Calculated properties

Compound	Symmetry	Case	Functional	Remark	Result	experiment
Y3GePo2	P-3m1	-	phonons alone in r2SCAN, at 300 K	-	mean free path of conduction electrons at room temperature with the r2SCAN meta-GGA 6.8 nm	-
EuNiGe	P2_1/c	-	r2SCAN	-	volumetric mass density 7.74 g cm⁻³; ΔE vs. competing phases -42 meV per atom; cohesive energy (E_coh) 4.20 eV per atom; DOS at the Fermi level 0.57 per eV per atom	-
alpha-Ta2C	P-3m1	-1.2% biaxial strain in the (0001) plane	PET-MAD-S 1.6 (machine-learned potential)	-	lowest zone-centre optic mode frequency (negative when imaginary) 113.2 cm⁻¹	-
Hf2CO	R-3m	(10-10) surface, 5.6 Å film	r2SCAN	-	work function Φ 4.02 eV	-
Li2MgO2	P-3m1	-	r2SCAN	-	volumetric mass density 2.77 g cm⁻³; ΔE vs. competing phases 29 meV per atom; cohesive energy (E_coh) 4.46 eV per atom	-
PdPtSi	Pnma	-	r2SCAN	-	volume 14.5 Å^3/atom	-
NiAlF5	C2/m	+1.6% biaxial strain in the (001) plane, other dimensions held	PBEsol	doubtful	total energy per atom referenced to zero strain 4.006 meV per atom	-
thortveitite-type Mg2As2O7	C2/m	-	HSE06	-	magnetic moment 0.00 μ_B/atom	-
BaAg2GeS4	I-42m	element: Ag, temperature: 600, vacancies: 0	PET-MAD corrected by r2SCAN+rVV10, by classical dynamics	an upper limit	log Ag tracer diffusivity (or upper bound) in the defect-free crystal at 600 K -8.35 log₁₀ of cm²/s; log₁₀ of the MD-simulated 600 K Ag ionic conductivity σ (defect-free lattice, DFT-corrected machine-learning potential, may be an upper limit) -3.83 S/cm	-
K2PtSb	Cmcm	-	r2SCAN+rVV10	-	E_f -0.46 eV per atom	-
CaV2O6	C2/m	-	r2SCAN+rVV10	-	volumetric mass density 3.64 g cm⁻³; ΔE vs. competing phases -12 meV per atom; cohesive energy (E_coh) 6.09 eV per atom	-
Pd2Si	Fm-3m	-	PBE	-	lowest zone-centre optic mode frequency (negative when imaginary) 181.1 cm⁻¹	-
Li4Ca3Si2N6	C2/m	-	r2SCAN	-	calculated energy band gap 2.98 eV	-
HfSiC2	R3m	-2% uniaxial strain along [0001]	HSE06@PBE	-	calculated energy band gap 2.11 eV	-
InSbSe3	R3m	at 2 GPa	PBEsol	-	ΔV/V0 -3.111 %	-
zincblende GaP	-	at 1 GPa	PBEsol	-	length of lattice vector a 5.418 Å; volumetric mass density 4.204 g cm⁻³; average distance from each atom to its closest neighbor 2.346 Å; shortest Ga–neighbor distance in the first coordination shell 2.346 Å; d_max from Ga to its first coordination shell 2.346 Å; ΔV/V0 -1.133 %	GaP (F-43m) at ambient pressure: density 4.1297 g/cm³ (single crystal, 300 K); GaP (zincblende, F-43m) at ambient pressure: a = 5.451 Å (298 K)
NaPaO3	R-3	(0001) face	r2SCAN+rVV10	-	γ_surf 0.37 J m-2	-
Hf2Ni2Bi5	R3m	-	r2SCAN	-	magnetic moment 0.00 μ_B/atom	-
MgCdS2	P-4m2	+1% biaxial strain in the (001) plane	PBEsol	-	length of lattice vector a 4.114 Å; c lattice constant 5.606 Å; volumetric mass density 3.516 g cm⁻³; average distance from each atom to its closest neighbor 2.470 Å; shortest S–neighbor distance in the first coordination shell 2.451 Å; d_max from S to its first coordination shell 2.528 Å	-
spinel CdIn2O4	Fd-3m	-	PBE	doubtful	static εr 11.7	-
cubic CdSe	F-43m	-1% biaxial strain in the (001) plane	PBEsol on HSE06 bands + SOC	-	directionally averaged electron mobility at room temperature 766.8 cm² V⁻¹ s⁻¹; mean mobility of electrons parallel to the strained plane at room temperature 765.4 cm² V⁻¹ s⁻¹; mobility of electrons along the normal to the strained plane at room temperature 769.7 cm² V⁻¹ s⁻¹; μh (300 K, directional average) 55.73 cm² V⁻¹ s⁻¹; average hole mobility in the strained plane at room temperature 59.65 cm² V⁻¹ s⁻¹; mobility of holes along the normal to the strained plane at room temperature 47.88 cm² V⁻¹ s⁻¹	unstrained CdSe (zincblende, F-43m): hole mobility 10 cm²/(V s) (intrinsic); unstrained CdSe (β, F-43m): electron mobility 500 cm²/(V s) (single crystal, 300 K, largest measured, nearly pure)
LiAlGe	P4/nmm	-	PW91	-	calculated energy band gap 0.00 eV	-
Zr5Rh3	P6_3/mcm	-	r2SCAN	-	volume 19.2 Å^3/atom	-
double perovskite Sr2FeWO6	-	-	r2SCAN	-	largest atom-resolved magnetic moment 3.65 μ_B; Js 0.38 T; magnitude of the spin polarisation of the Fermi-level density of states 100 %	ordered moment 3.86 μB (for Fe, 10 K, neutron powder diffraction)